Computed values

## Rh2PtIn in I4/mmm
DFT-r2SCAN results
local magnetic moment on Rh: 0.32 μ_B
local magnetic moment on Pt: 0.25 μ_B

## C16H20F12O4 in P-1
r2SCAN+rVV10 results
E_form: -0.77 eV/atom

## TlBa2FeO5 in Cmc21
r2SCAN+U results
electron effective mass: 0.49 m_e

## MgCr5Se8 in F-43m
DFT-r2SCAN results
remark: without LO-TO splitting
highest-frequency Γ mode without LO–TO splitting: 296 cm⁻¹

## V2CrNi9 in P4/mmm
DFT-r2SCAN results
density of electronic states at εF: 0.49 per eV per atom

## Y2MgSe3 in I4/mmm
DFT-r2SCAN results
ħω_p (intraband, unscreened): 3.69 eV
unscreened plasma energy (minimum over polarisation directions): 0.83 eV
lowest volume plasmon energy Ep: 2.44 eV
above-plasmon transparency window width: 0.79 eV
αs (opaque sample): 54 %
light transmittance τv of a 10 nm layer: 67 %

## V(BF4)2 in C2/c
r2SCAN+U results
average QTAIM atomic volume of V: 10.7 Å³
average QTAIM atomic volume of B: 1.0 Å³
average QTAIM atomic volume of F: 15.0 Å³

## HfCo4Pd in F-43m
DFT-r2SCAN results
density of electronic states at εF: 1.07 per eV per atom

## Be5O5H in Cm, temperature: 300, grain: 20
Boltzmann equation in the hybrid HSE06 results
average phonon linewidth-to-frequency ratio at 300 K from the Boltzmann transport equation with HSE06: 69.77 %

## RaSrBiSbO6 in F-43m
DFT-HSE06 results
theoretical Eg^dir: 4.026 eV

## Tl3CaPu2Te6 in C2/m
r2SCAN+rVV10 results
thallium 6s occupation number per atom: 1.9
occupied Tl 6s band center relative to the Fermi level: -4.67 eV
thallium 6p occupation number per atom: 1.1
plutonium 6d occupation number per atom: 2.3
plutonium 5f occupation number per atom: 5.3
occupied Pu 5f band center relative to the Fermi level: -1.21 eV

## wurtzite cadmium(II) selenide in P6_3mc
vdW-DF2 results
V/N: 32.2 A^3/atom
observed: volume 28.05 Å³/atom (diffraction)

## Ta2Be in I4/mcm
DFT-r2SCAN results
shear modulus μ: 130 GPa
modulus of elasticity: 320 GPa

## TlCuTeS3 in Cmcm
DFT-HSE06 results
theoretical band-gap energy: 0.00 eV

## Ge13Si in R3, substitutional Al on the Ge site (site 5 of 5), 1 in 52
vdW-DF-cx results
remark: doubtful: it includes the strain energy of another functional's geometry
energy of substitution: 0.23 eV

## LaGd2Mg3Pd2Au in Amm2
DFT-r2SCAN results
theoretical band gap in the presence of spin-orbit coupling: 0.00 eV